Calculated properties

Experiment gives ScB2 (AlB2 type, P6/mmm) at ambient pressure a linear thermal expansion coefficient of 7.6 10⁻⁶/K (along c, 293 to 873 K, X-ray diffraction). Experiment gives ScB2 (P6/mmm) at ambient pressure a linear thermal expansion coefficient of 7.1 10⁻⁶/K (293 to 873 K, average over directions). We ran GGA-PBEsol on AlB2-type scandium diboride (ScB2) (at 5 GPa) and found that its lowest optical phonon frequency at Γ (imaginary shown as negative) is 442.2 cm⁻¹, its α_V/3 (300 K) is 5.021 ppm/°C, its linear thermal expansivity normal to the c-axis at 300 K is 3.767 ppm/°C, its CTE ∥ c at 300 K is 7.528 ppm/°C, its Grüneisen constant γ at 300 K is 1.204 and its C_p(300 K) is 47.76 J/(mol K). In experiments on HfSi2 (Cmcm), the linear thermal expansion coefficient is 8.6 10⁻⁶/K (298 K) and the heat capacity is 66.53 J/(mol K) (298.15 K). We ran PET-OMAD-S (machine-learned potential) on C49 hafnium disilicide (HfSi2) in Cmcm and found that its lowest optical phonon frequency at Γ (imaginary shown as negative) is 115.2 cm⁻¹, its α_V/3 (300 K) is 8.764 ppm/°C, its Grüneisen constant γ at 300 K is 1.494, its C_p(300 K) is 66.93 J/(mol K) and its S(298.15 K) is 76.92 J/(mol K). As measured, FeTe2 (Pnnm) has a heat capacity of 73.89 J/(mol K) (302.2 K). We ran r²SCAN+rVV10, harmonic, at constant volume on marcasite iron ditelluride (FeTe2) in Pnnm (element: Te) and found that its C_v (r2SCAN, harmonic, T = 298 K) is 69.9 J/(mol K). In the lab, CsCl (CsCl structure, Pm-3m) shows a Grüneisen parameter of 1.98 (low-temperature limit (T to 0 K)). In the lab, CsCl (Pm-3m) shows a linear thermal expansion coefficient of 46.3 10⁻⁶/K (293 K), a heat capacity of 12.6 cal/(mol K) (298 K) and a standard entropy of 101 J/(mol K) (298.15 K, evaluated compilation). We ran GGA-PBE on rock-salt cesium chloride (CsCl) and found that its α_V/3 (300 K) is 42.40 ppm/°C, its Grüneisen constant γ at 300 K is 1.689, its C_p(300 K) is 52.50 J/(mol K) and its S(298.15 K) is 108.28 J/(mol K). As measured, NbC (B1, Fm-3m) has a heat capacity of 36.8 J/(mol K). As measured, NbC (Fm-3m) has a linear thermal expansion coefficient of 6.65 10⁻⁶/K (293 to 1373 K). As measured, NbC (face-centred cubic, Fm-3m) has a linear thermal expansion coefficient of 6.5 10⁻⁶/K (293 to 1273 K). As measured, NbC (fcc, Fm-3m) has a linear thermal expansion coefficient of 6.7 10⁻⁶/K. We ran PET-OMAD-S (machine-learned potential) on NbC (niobium carbide) in P6̄m2 and found that its lowest optical phonon frequency at Γ (imaginary shown as negative) is 440.0 cm⁻¹, its α_V/3 (300 K) is 6.467 ppm/°C, its linear thermal expansivity normal to the c-axis at 300 K is 4.827 ppm/°C, its CTE ∥ c at 300 K is 9.748 ppm/°C, its Grüneisen constant γ at 300 K is 1.748 and its C_p(300 K) is 39.46 J/(mol K). We ran PET-OMAD-S (machine-learned potential) on the magnesium titanium boride Mg₃TiB₈ in P6/mmm and found that its α_V/3 (300 K) is 4.178 ppm/°C, its Grüneisen constant γ at 300 K is 0.744, its C_p(300 K) is 191.3 J/(mol K) and its S(298.15 K) is 133.2 J/(mol K). We ran a learned potential, harmonic, at constant volume, on a structure that the potential relaxed and DFT didn't on Mg3ZnSe4 in I-42m and found that its constant-volume heat capacity C_V at 298 K (MLIP, harmonic approximation) is 184.0 J/(mol K). In experiments on AlNbO4 (C2/m), the heat capacity is 98.88 J/(mol K) (polycrystal, 273 K, DSC). We ran GGA-PBEsol on AlNbO₄ (aluminum niobate) in C2/c and found that its lowest optical phonon frequency at Γ (imaginary shown as negative) is 163.7 cm⁻¹, its α_V/3 (300 K) is 9.373 ppm/°C, its Grüneisen constant γ at 300 K is 2.043, its C_p(300 K) is 105.72 J/(mol K) and its S(298.15 K) is 84.18 J/(mol K). We ran r²SCAN+rVV10, harmonic, at constant volume on the Li-Pb-Bi compound Li₂PbBi in Fm3̄m and found that its C_v (r2SCAN, harmonic, T = 298 K) is 94.4 J/(mol K). We ran PBEsol, harmonic, at constant volume on ThIr2BeB in I4mm (element: Ir) and found that its harmonic C_v(298 K) from PBEsol is 105.0 J/(mol K). When CsF (Fm-3m) is measured, the linear thermal expansion coefficient is 31.7 10⁻⁶/K, the Grüneisen parameter is 1.49 (expansion), the heat capacity is 51.1 J/(mol K) (298 K) and the standard entropy is 93 J/(mol K) (298 K). We ran GGA-PBE on B1 cesium fluoride (CsF) and found that its α_V/3 (300 K) is 43.54 ppm/°C, its Grüneisen constant γ at 300 K is 1.925, its C_p(300 K) is 52.54 J/(mol K) and its S(298.15 K) is 97.12 J/(mol K). We ran PET-MAD, anharmonic (SCPH), at 300 K (on a structure that the potential relaxed and DFT didn't) on the sodium tin antimonide NaSnSb in P6₃mc (temperature: 300) and found that its volume at 300 K from SCPH with a machine-learned potential is 32.93 Å³ per atom and its vibrational entropy at 300 K from SCPH with a machine-learning potential is 139.5 J/(mol K). As measured, Na2O (C1 type, Fm-3m) at ambient pressure has a heat capacity of 68.2 J/(mol K) (298 K). As measured, Na2O (Fm-3m) at ambient pressure has a standard entropy of 75.1 J/(mol K) (298 K). We ran GGA-PBEsol on Na2O in Fm-3m (at 7.5 GPa) and found that its lowest optical phonon frequency at Γ (imaginary shown as negative) is 276.6 cm⁻¹, its α_V/3 (300 K) is 15.24 ppm/°C, its Grüneisen constant γ at 300 K is 1.290, its C_p(300 K) is 65.19 J/(mol K) and its S(298.15 K) is 64.50 J/(mol K). As measured, LiNbO3 (R3c) at ambient pressure has a linear thermal expansion coefficient of 10 10⁻⁶/K (273 to 673 K, mean linear coefficient) and a heat capacity of 94 J/(mol K) (single crystal). As measured, LiNbO3 (hexagonal, R3c) at ambient pressure has a standard entropy of 85.4 J/(mol K) (298 K). We ran PET-OMAD-S (machine-learned potential) on ferroelectric lithium niobate (LiNbO3) (at 16 GPa) and found that its lowest optical phonon frequency at Γ (imaginary shown as negative) is 181.0 cm⁻¹, its α_V/3 (300 K) is 9.977 ppm/°C, its Grüneisen constant γ at 300 K is 1.606, its C_p(300 K) is 90.25 J/(mol K) and its S(298.15 K) is 76.55 J/(mol K). Measurements on PbTe (Fm-3m) find a linear thermal expansion coefficient of 19.8 10⁻⁶/K (300 K), a heat capacity of 50.7 J/(mol K) (NaCl type, 300 K) and a standard entropy of 27.6 cal/(mol K) (single crystal, 298 K). We ran GGA-PBEsol on rock-salt lead telluride (PbTe) in Fm3̄m and found that its α_V/3 (300 K) is 18.71 ppm/°C, its C_p(300 K) is 51.10 J/(mol K) and its S(298.15 K) is 109.10 J/(mol K). We ran a learned potential, harmonic, on a structure that the potential relaxed and DFT didn't on the iridium beryllium silicide Ir₂BeSi in Fm3̄m and found that its ω_upper/ω_lower of the lowest phonon gap (MLIP, 1 if none) is 1.46, its zero-point vibrational energy (ZPVE) from a machine-learning interatomic potential is 46.3 meV atom⁻¹ and its vibrational entropy at 298 K by a learned potential is 103.6 J/(mol K).